Experiment gives NiTe (P63/mmc) a volume of 18.15 Å³/atom (diffraction). DFT (PBEsol) predicts that nickel(II) telluride (NiTe) in No. 87 has a mean atomic volume of 19.4 Å³ per atom.
r2SCAN meta-GGA predicts that Na3Pt10Si5 in R32 has a C11 of 158 GPa, a C12 of 130 GPa, a C13 of 118 GPa, a C33 of 313 GPa, a C44 of 55.6 GPa and a C14 of -5.4 GPa.
r²SCAN+rVV10 gives C10H12MnN2O8S2 in P21/c a total magnetic moment per atom of 0.14 μ_B/atom.
r2SCAN meta-GGA gives Ti₂Y₂SiO₉ in No. 12 a r2SCAN gap without SOC of 3.08 eV.